First-principles data

Formula, Space group, Case, Functional, Remark, Result, experiment
yttrium scandate, Pnma, -, r2SCAN, -, magnetic moment 0.00 μB per atom, -
wurtzite aluminum nitride, P63mc, -1.5% biaxial strain in the (0001) plane, r2SCAN, -, electron band mass 0.30 m₀, -
half-Heusler MgPdSb, F-43m, -, r2SCAN, -, calculated density 6.72 g/cm3; energy of cohesion 3.45 eV atom⁻¹; electronic density of states at the Fermi level N(EF) 0.40 per eV per atom, -
thallium(III) chloride, R-3c, -, DD-r2SCANH with spin-orbit coupling, -, offset of the lowest direct gap above the band gap computed with DD-r²SCANH 0.01 eV, -
cadmium iodide, Pmma, -, HSE06, -, calculated band gap 2.53 eV, CdI2 (phase not stated): band gap 3.5 eV
HfTiGe2 (hafnium titanium germanide), P4/mmm, -, r2SCAN, -, volume per atom 18.7 Å^3/atom, -
InSiP2N5, P212121, -, HSE06, -, calculated smallest valence-to-conduction band separation at the same k-point 3.06 eV, -
Ba3AgFeS5 (barium silver iron sulfide), P-1, -, r2SCAN+rVV10, -, volume per atom 26.7 Å^3/atom, -
KLaTe2 (potassium lanthanum telluride), R-3m, -, PBEsol+D3(BJ), -, volume per atom 35.6 Å^3/atom, volume 38.36 Å³/atom (diffraction)
MnUN2 (manganese uranium nitride), Pmmn, -, r2SCAN, -, calculated density 9.45 g/cm3; energy of cohesion 5.64 eV atom⁻¹; electronic density of states at the Fermi level N(EF) 0.09 per eV per atom, -
FeVO3 (iron vanadium oxide), R-3, -, r2SCAN+rVV10, -, volume per atom 9.9 Å^3/atom, -
Sc2PtAu, P4/mmm, -, r2SCAN, -, enthalpy of formation -1.08 eV atom⁻¹, -
La2O2Cl, P-3m1, -, r2SCAN+rVV10, -, largest site-resolved magnetic moment 0.11 Bohr magnetons; saturation magnetization 0.11 T; magnitude of the spin polarization at the Fermi level 20 %, -
sodium iron arsenide, P4/nmm, transition: Néel, "r2SCAN linear response, Monte Carlo", -, linear-response Néel temperature TN 169 K, Néel temperature 41 K (spin-density-wave type magnetic transition)
Tl4CdTe3, Ibam, -, r2SCAN+rVV10, -, calculated density 8.70 g/cm3; energy of cohesion 2.63 eV atom⁻¹; electronic density of states at the Fermi level N(EF) 0.004 per eV per atom, -
LaTa2, Fd-3m, -, PBE, -, enthalpy of formation 0.35 eV atom⁻¹, -
GeVO4, I41md, -, r2SCAN+U, -, calculated density 5.43 g/cm3; energy relative to the most stable decomposition products -4 meV/atom, -
FeGaO3, Pna21, -, r2SCAN+U, -, enthalpy of formation -1.86 eV atom⁻¹, -
BaBi2Te4 (barium bismuth telluride), R-3m, -, rev-vdW-DF2, -, calculated density 6.80 g/cm3, -
Co4I3Br9, R32, -, HSE06, -, calculated band gap 2.10 eV, -
AgBi2O2I3, P21/m, -, r2SCAN+rVV10, -, volume per atom 27.1 Å^3/atom, -
"InSe with 40% GaSe, doped with 10^16.7 cm⁻³ Cd, grown at 650 °C with anion share 1", -, -, VASP (PBEsol with hybrid band edges), -, log₁₀ of the charge carried by compensating defects in e per cm³ 16.69; log₁₀ solid solubility (cm⁻³) 17.43, -
NiGaSiH, I4/mmm, -, r2SCAN, -, calculated density 5.76 g/cm3; energy relative to the most stable decomposition products 302 meV/atom; energy of cohesion 3.60 eV atom⁻¹; electronic density of states at the Fermi level N(EF) 0.26 per eV per atom, -
scheelite-type PbWO4, I41/a, temperature: 300, "Boltzmann equation in PET-MAD, on a structure that the potential relaxed and DFT didn't", -, "coherence fraction κC/κL at 300 K (MLIP, BTE) 26 %; fraction of the scattering of heat-carrying phonons arising from four-phonon (4ph) processes at 300 K in a Boltzmann transport calculation with a machine learning interatomic potential (MLIP) 18 %; thermal-conductivity-weighted median phonon mean free path at 300 K from the BTE with a machine-learning interatomic potential 3.4 nm", -
Mg3(BO3)2, R-3c, -, r2SCAN+rVV10, -, volume per atom 9.1 Å^3/atom, Mg3(BO3)2 (Pnnm): volume 9.29 Å³/atom (diffraction)
gamma-magnesium orthogermanate, -, -1% biaxial strain in the (110) plane, PET-MAD-S 1.6+D3(BJ) (machine-learned potential), -, volume per atom 9.8 Å^3/atom, unstrained Mg2GeO4 (Fd-3m): volume 10.01 Å³/atom (diffraction)
SmBi2O4I, P4/mmm, -, PBE, 4f levels left out, calculated band gap 1.27 eV, -
CsThPaSe5 (cesium thorium protactinium selenide), Amm2, -, r2SCAN+rVV10, -, calculated smallest valence-to-conduction band separation at the same k-point 0.83 eV, -
ditantalum silicide, I4/mcm, at 16 GPa, PBEsol, -, volumetric change -6.014 %, -
HfIr2Be3, P6/mmm, -, PBE, -, volume per atom 13.1 Å^3/atom, -
LiFeS2 (lithium iron sulfide), R3m, -, r2SCAN, -, enthalpy of formation -0.83 eV atom⁻¹, -
Ca2TiSnO6 (calcium titanium tin oxide), R3, -, r2SCAN, -, enthalpy of formation -2.94 eV atom⁻¹, -